Calculated properties

Compound, Space group, Case, Method, Result, lab value
Tl3SeF, Cmcm, -, HSE06 hybrid DFT, calculated band gap 0.8 eV, -
MnBr₂, P3̄m1, -, r2SCAN+U, density 4.17 g/cm³, "density 4.385 g/cm³ (298 K, specific gravity 25/4 C)"
Al₃P₂Sb, P3m1, -, HSE06@PBE, calculated smallest direct gap 1.399 eV, -
NbMo₃N₄, P4/mmm, -, r2SCAN meta-GGA, density 8.837 g/cm³; mean distance to the nearest neighbour 2.156 Å; lattice constant a 3.076 Å; lattice constant c 8.674 Å; mean distance from the Mo site to its 6 nearest neighbours 2.170 Å, -
Pb2Ge3Si7, Cm, -, TPSS, calculated band gap 0.0 eV, -
RbN₂, I4/mmm, -, DFT (PBEsol), volume 21 Å³ per atom, -
Eu₂PBr₂, P3̄m1, -, r2SCAN+rVV10, density 5.42 g/cm³; energy above competing phases 36 meV/atom; cohesive energy 4.17 eV/atom; states at Fermi level 1.12 per eV per atom, -
La2SnSe4, I212121, -, "a learned potential, harmonic, on a structure that the potential relaxed and DFT didn't", "lowest optical phonon at Γ (negative if imaginary) by a learned potential 22 cm⁻¹; highest phonon at Γ without the LO shift by a learned potential 179 cm⁻¹; lowest phonon among the waves that double the cell (negative if imaginary) by a learned potential 5 cm⁻¹; most imaginary phonon (negative, or 0 if there is none) by a learned potential 0 cm⁻¹; top of the phonon spectrum by a learned potential 206 cm⁻¹; mean phonon frequency by a learned potential 113 cm⁻¹", -
hexagonal diamond Si, P63/mmc, "+3% biaxial strain in the (10-10) plane, other dimensions held", rSCAN, calculated smallest direct gap 1.030 eV, "unstrained Si (crystalline silicon, Fd-3m): smallest direct gap 3.35 eV (E0' transition)"
SnAg₂Pd, Fm3̄m, -, PET-MAD-S 1.6 (machine-learned potential), formation energy 0.0 eV per atom, -
rhombohedral Sb, R3̄m, at 0.5 GPa, PET-MAD-S 1.6 (machine-learned potential), volume 31 Å³ per atom, Sb (R-3m) at ambient pressure: volume 30.14 Å³/atom (diffraction)
SnPbTh₆C₂, Fm3̄m, -, r2SCAN meta-GGA, bulk modulus 93 GPa, -